First-principles data

Zn2SnS4 (I-4), on the lattice of Zn2SnSe4 | r2SCAN (remark: without LO-TO splitting) | highest phonon wavenumber at q = 0 (without LO–TO splitting) 317 1/cm
NbTi2SiC4 (P3m1, no. 156) | PBEsol (remark: without LO-TO splitting) | highest phonon wavenumber at q = 0 (without LO–TO splitting) 698 1/cm
Mg2Ir5ZnB2 (P4/mbm, no. 127) | r2SCAN (remark: without LO-TO splitting) | highest phonon wavenumber at q = 0 (without LO–TO splitting) 581 1/cm
CBrN (Pmmn, no. 59), at a pressure of 8 GPa | r2SCAN+D3(BJ) (remark: without LO-TO splitting) | highest phonon wavenumber at q = 0 (without LO–TO splitting) 2267 1/cm; vs lab value: CBrN (Pmmn) at ambient pressure: highest zone-centre phonon = 2190 cm⁻¹ (polycrystal, 78 K, Raman)
Cs2Se (Fm-3m) | r2SCAN (remark: without LO-TO splitting) | highest phonon wavenumber at q = 0 (without LO–TO splitting) 89 1/cm
C3H3F3NNaO3S (Pnma) | r2SCAN+rVV10 (remark: without LO-TO splitting) | highest phonon wavenumber at q = 0 (without LO–TO splitting) 3152 1/cm
BeMgHgSe3 (Cm) | MACE-MPA-0 (machine-learned potential) (remark: without LO-TO splitting) | highest phonon wavenumber at q = 0 (without LO–TO splitting) 469 1/cm
AgInSTe (Cc) | vdW-DF-C09 (remark: without LO-TO splitting) | highest phonon wavenumber at q = 0 (without LO–TO splitting) 291 1/cm